Task: estimate the r2SCAN result for La6Te4SO in C2/m.
Answer: volume 29 Å³ per atom

Task: estimate the WC result for Bi<sub>2</sub>Zn<sub>2</sub>Ca in P-3m1, No. 164.
Answer: volume 27 Å³ per atom

Q: What does LDA give for WSnS<sub>3</sub>Se in P3m1, No. 156?
A: The volume is 20 Å³ per atom.

Task: estimate the r2SCAN result for WVNb in P4/nmm, No. 129.
Answer: volume 16 Å³ per atom

Task: estimate the r2SCAN result for TcMoBa<sub>2</sub>O<sub>6</sub> in Fm-3m, No. 225.
Answer: volume 13 Å³ per atom

Task: estimate the r2SCAN result for InNa<sub>5</sub>Ge<sub>2</sub> in P2<sub>1</sub>/m, No. 11.
Answer: volume 28 Å³ per atom

Task: estimate the r2SCAN result for LaY7O12 in C2/c.
Answer: volume 15 Å³ per atom

Q: What does r2SCAN give for Zn<sub>4</sub>AuCuPt<sub>2</sub>La<sub>2</sub> in P2<sub>1</sub>/m, No. 11 (2:2 superlattice)?
A: The volume is 19 Å³ per atom.

Task: estimate the PBEsol result for K<sub>2</sub>Rb<sub>2</sub>OBr<sub>2</sub> in I4/mmm, No. 139.
Answer: volume 33 Å³ per atom

Task: estimate the WC result for wurtzite gallium phosphide in P6<sub>3</sub>mc, No. 186 (2 GPa).
Answer: volume 20 Å³ per atom
In the lab, GaP (F-43m) at ambient pressure shows a volume of 20.24 Å³/atom (diffraction).

Task: estimate the PBEsol result for ZnCN<sub>2</sub> (zinc cyanamide) in R-3m, No. 166.
Answer: volume 11 Å³ per atom
Experiment gives ZnCN2 (I-42d) a volume of 13.16 Å³/atom (293 K, diffraction).

Task: estimate the r2SCAN result for spinel magnesium orthogermanate (biaxial ε<sub>∥</sub> = -2%, (001) plane).
Answer: volume 10 Å³ per atom
In experiments on unstrained Mg2GeO4 (Fd-3m), the volume is 10.01 Å³/atom (diffraction).

Task: estimate the r2SCAN result for SnK<sub>3</sub>F<sub>7</sub> in Cm, No. 8.
Answer: volume 17 Å³ per atom

Task: estimate the r2SCAN+U result for CuMg2F6 in Cmce.
Answer: volume 11 Å³ per atom

Q: What does r2SCAN give for ordered RbMg<sub>0.5</sub>Hg<sub>1.5</sub>F<sub>6</sub> in R-3m, No. 166?
A: The volume is 19 Å³ per atom.

Task: estimate the r2SCAN result for Nb<sub>3</sub>Ge<sub>2</sub> in P4/mbm, No. 127.
Answer: volume 17 Å³ per atom

Q: What does r2SCAN+U give for Fe<sub>3</sub>LaBa<sub>2</sub>O<sub>9</sub> in P-3m1, No. 164?
A: The volume is 12 Å³ per atom.

Task: estimate the r2SCAN result for ZnRu<sub>2</sub>Y<sub>2</sub> in C2/c, No. 15.
Answer: volume 20 Å³ per atom

Task: estimate the r2SCAN+rVV10 result for K8HI4Br3 in R-3m.
Answer: volume 38 Å³ per atom

Q: What does r2SCAN+D3 give for copper aluminate spinel?
A: The volume is 9 Å³ per atom.
Experimentally, it has a volume of 9.33 Å³/atom (diffraction).

Q: What does PET-OMat-S (machine-learned potential) give for MoCoTa in P-4m2, No. 115 (2:2 superlattice)?
A: The volume is 15 Å³ per atom.

Q: What does GFN1-xTB (tight binding) give for SnGe<sub>4</sub>Si<sub>7</sub> in Cm, No. 8 (biaxial ε<sub>∥</sub> = -3%, (010) plane)?
A: The volume is 23 Å³ per atom.

Q: What does r2SCAN+rVV10 give for CdCu<sub>2</sub>GeTe<sub>2</sub>S<sub>2</sub> in C2, No. 5?
A: The volume is 24 Å³ per atom.

Q: What does r2SCAN give for ZnCl<sub>2</sub> (zinc chloride) in I-42d, No. 122?
A: The volume is 26 Å³ per atom.
As measured, ZnCl2 (P21/c) has a volume of 25.33 Å³/atom (diffraction).

Q: What does r2SCAN give for RuSb<sub>2</sub>O<sub>6</sub> in P4<sub>2</sub>/mnm, No. 136?
A: The volume is 12 Å³ per atom.

Q: What does r2SCAN give for SnPb<sub>7</sub>Se<sub>8</sub> in Fm-3m, No. 225 (biaxial ε<sub>∥</sub> = +1%, (001) plane)?
A: The volume is 30 Å³ per atom.

Task: estimate the r2SCAN result for AlPd<sub>6</sub>Sr<sub>2</sub>As in R-3m, No. 166.
Answer: volume 21 Å³ per atom

Task: estimate the PET-MAD-S 1.6+D3(BJ) (machine-learned potential) result for Hg<sub>2</sub>MgTe<sub>3</sub> in Cmc2<sub>1</sub>, No. 36.
Answer: volume 34 Å³ per atom

Task: estimate the r2SCAN+U result for Mn2Fe3Nb(PO4)6 in R3.
Answer: volume 13 Å³ per atom

Q: What does SOGGA give for Pt<sub>3</sub>Nb in Pm-3m, No. 221?
A: The volume is 15 Å³ per atom.
When Pt3Nb (P21/m) is measured, the volume is 15.35 Å³/atom (diffraction).

Q: What does r2SCAN give for ordered Ba<sub>0.5</sub>Ca<sub>1.5</sub>Mg in P4/mmm, No. 123?
A: The volume is 39 Å³ per atom.

Q: What does r2SCAN+D3(BJ) give for demicheleite-(Br) (BiSBr) in Pnma (+1.2% biaxial strain in the (010) plane)?
A: The volume is 28 Å³ per atom.
In the lab, unstrained BiSBr (Pnma) shows a volume of 26.00 Å³/atom (diffraction).